Simulation summary

[HISS] CdGa5Al5O16 (Cm), neutral O vacancy (site 4 of 12), 27-atom cell: calculated widest band gap in the vicinity of the Fermi level = 3.033 eV, calculated occupied-unoccupied gap = 3.033 eV
[DFT (PBEsol)] VNi2PO7 (Cm), gold dopant on a nickel site (Au(Ni)), 1/6 substitution (remark: doubtful): calculated widest band gap in the vicinity of the Fermi level = 0.326 eV
[DFT (PBEsol)] CdKSbCl6 (P312): calculated widest band gap in the vicinity of the Fermi level = 3.375 eV, calculated occupied-unoccupied gap = 3.375 eV
[DFT (r2SCAN)] 2H-CuYO2 (P6_3/mmc), bismuth dopant on a copper site (Bi(Cu)), 1/8 substitution (remark: doubtful: the moment doesn't fit the electron count, so bands are partly filled on this k-mesh): calculated widest band gap in the vicinity of the Fermi level = 1.172 eV, calculated occupied-unoccupied gap = 0.000 eV; vs measured: undoped CuYO2 (phase not stated): optical gap = 3.5 eV
[hybrid DFT (HSE06)] MgGeP2 (I-42d), Ag substituting for Mg, 25% Ag: calculated widest band gap in the vicinity of the Fermi level = 1.524 eV, calculated occupied-unoccupied gap = 0.000 eV; vs measured: undoped MgGeP2 (sphalerite, F-43m): band gap = 2.0 eV
[hybrid DFT (HSE06)] NaBiHf2O6 (C2/m), N substituting for O (2-fold site), 1 in 18 (remark: doubtful): calculated widest band gap in the vicinity of the Fermi level = 2.068 eV
[DFT (PBEsol)] ordered PbSe0.8Te0.2 (I4/mmm), neutral lead vacancy (V(Pb)) (next to 2 Se and 4 Te), 30-atom supercell: calculated widest band gap in the vicinity of the Fermi level = 0.276 eV, calculated occupied-unoccupied gap = 0.000 eV
[hybrid DFT (HSE06)] MgCa2PAs (Cmc2_1), neutral phosphorus vacancy (V(P)), 30-atom supercell: calculated widest band gap in the vicinity of the Fermi level = 1.419 eV, calculated occupied-unoccupied gap = 0.000 eV
[DFT (r2SCAN)] Cr2Ba3S6 (R-3c), antimony dopant on a sulfur site (Sb(S)), 1/24 substitution (remark: not the ground state): calculated widest band gap in the vicinity of the Fermi level = 0.686 eV, calculated occupied-unoccupied gap = 0.686 eV
[hybrid DFT (HSE06)] YPSe4, silicon dopant on a phosphorus site (Si(P)) in a sheet, 1/6 substitution: calculated widest band gap in the vicinity of the Fermi level = 2.353 eV, calculated occupied-unoccupied gap = 0.000 eV
[DFT (PBEsol)] Ba2BiTaO6 (R-3), Gd substituting for Ba, 1 in 8: calculated widest band gap in the vicinity of the Fermi level = 1.807 eV, calculated occupied-unoccupied gap = 0.328 eV; vs measured: Ba2BiTaO6 (R-3): band gap = 3.2 eV (film, 40 nm, optical absorption)
[hybrid DFT (HSE06)] AlBi2LaO6 (R3), neutral oxygen vacancy (V(O)) (3-fold site), 30-atom supercell: calculated widest band gap in the vicinity of the Fermi level = 1.387 eV, calculated occupied-unoccupied gap = 1.192 eV
[hybrid DFT (HSE06)] Al4GaNAs4 (Cm), beryllium dopant on an aluminum site (Be(Al)) (site 1 of 4), dopant: Be, 8.33%: calculated widest band gap in the vicinity of the Fermi level = 0.856 eV, calculated occupied-unoccupied gap = 0.000 eV
[r2SCAN+rVV10] stannite Cu2CdGeSe4 (I-42m), Ca substituting for Cu, 1 in 8: calculated widest band gap in the vicinity of the Fermi level = 0.409 eV, calculated occupied-unoccupied gap = 0.000 eV; vs measured: undoped Cu2CdGeSe4 (I-42m): band gap = 1.29 eV (300 K)
[M06-SX] Zn2HgS3 (Pmm2): calculated widest band gap in the vicinity of the Fermi level = 2.189 eV, calculated occupied-unoccupied gap = 2.189 eV
[hybrid DFT (HSE06)] Ta2O5 (Cmmm): calculated widest band gap in the vicinity of the Fermi level = 3.593 eV, calculated occupied-unoccupied gap = 3.593 eV; vs measured: Ta2O5 (phase not stated): band gap = 4.0 eV (approximate)
[RS-DDH] scheelite HfGeO4, barium dopant on a hafnium site (Ba(Hf)), 1/4 substitution: calculated widest band gap in the vicinity of the Fermi level = 4.264 eV, calculated occupied-unoccupied gap = 0.798 eV, M_tot per cell = 2 Bohr magnetons, largest on-site spin moment = 0.348 Bohr magnetons
[HSEsol] MnSrBaO4 (I4mm), lead dopant on a strontium site (Pb(Sr)), 1/4 substitution: calculated widest band gap in the vicinity of the Fermi level = 1.783 eV, calculated occupied-unoccupied gap = 1.783 eV, M_tot per cell = 0.000 Bohr magnetons, largest on-site spin moment = 2.676 Bohr magnetons
[DFT (PBEsol)] 3R-MoS2, arsenic dopant on a molybdenum site (As(Mo)), 1/16 substitution: calculated widest band gap in the vicinity of the Fermi level = 0.454 eV, calculated occupied-unoccupied gap = 0.000 eV
[GW (G0W0 from r2SCAN)] CdK2P2O7 (C2/c), sulfur dopant on an oxygen site (S(O)) (site 3 of 4), 1/14 substitution: calculated widest band gap in the vicinity of the Fermi level = 5.514 eV, calculated occupied-unoccupied gap = 5.514 eV
[DSH] Bi2Ge3O9 (P6_3/m): calculated widest band gap in the vicinity of the Fermi level = 6.041 eV, calculated occupied-unoccupied gap = 6.041 eV
[hybrid DFT (HSE06)] SnGe9Si2 (P-4m2), Sb substituting for Sn, 1 in 4: calculated widest band gap in the vicinity of the Fermi level = 0.678 eV, calculated occupied-unoccupied gap = 0.000 eV
[DD-PBE0] PdTl2ClBr3 (Amm2), neutral chlorine on the thallium site (Cl(Tl)), 28-atom supercell: calculated widest band gap in the vicinity of the Fermi level = 2.096 eV, calculated occupied-unoccupied gap = 2.096 eV
[hybrid DFT (HSE06)] K2Rb3CsAs2 (P3m1): calculated widest band gap in the vicinity of the Fermi level = 0.529 eV, calculated occupied-unoccupied gap = 0.529 eV